Simulation summary

## C10H14N2O6 [C2]
r2SCAN+rVV10 results
nearest-neighbour H–O distance: 0.98 angstrom
nearest-neighbour C–H distance: 1.08 angstrom
nearest-neighbour C–O distance: 1.22 angstrom
nearest-neighbour C–N distance: 1.36 angstrom

## LaTa4N6 [Cmcm]
r2SCAN results
ΔHf: -1.35 eV per atom

## AuAl [Pnma]
r2SCAN results
ΔHf: -0.40 eV per atom
expt.: AuAl (phase not stated): formation enthalpy -77.4 kJ/mol (assumed ordered)

## Ag2CdSiTeSe3 [Cm], N on Se's site, site 2a at 0.85 0 0.7, in the growth that favours it most
r2SCAN+rVV10 with HSE06 band edges results
formation energy with the Fermi level at midgap: 2.78 eV

## Ga2Te3 [Cc], O on Te's site, site 4a at 0.13 0.42 0.36
HSE06 results
charge-state transition level (2-/0) referenced to the VBM: 1.29 eV
charge-state transition level (2-/0) under the CBM: 0.06 eV

## BaAu2InSe4 [I222]
r2SCAN+rVV10 results
per-atom electron population of the occupied In(5p) states: 1.6
per-atom electron population of the occupied Se(4p) states: 4.8
mean energy of the filled selenium 4p states measured from the Fermi level: -2.51 eV

## Pd3Cu2Zn [P4/mmm]
r2SCAN results
Pd-4d N(EF) per eV per Pd atom: 0.13
Cu-3d N(EF) per eV per Cu atom: 0.14
Zn-3d N(EF) per eV per Zn atom: 0.005

## AlN [F-43m], at 8 GPa
vdW-DF2 results
average volume per atom: 10.5 Å³/atom
expt.: AlN (P63mc) at ambient pressure: volume 10.43 Å³/atom (diffraction)